First-principles data

When Y₂Pd₆Si (R3̄m, no. 166) is calculated with r2SCAN, the volume is 17 Å³ per atom. When hemimorphite (Zn₄Si₂O₇(OH)₂·H₂O) is calculated with r2SCAN, the volume is 11 Å³ per atom. Experimentally, it has a volume of 11.53 Å³/atom (diffraction).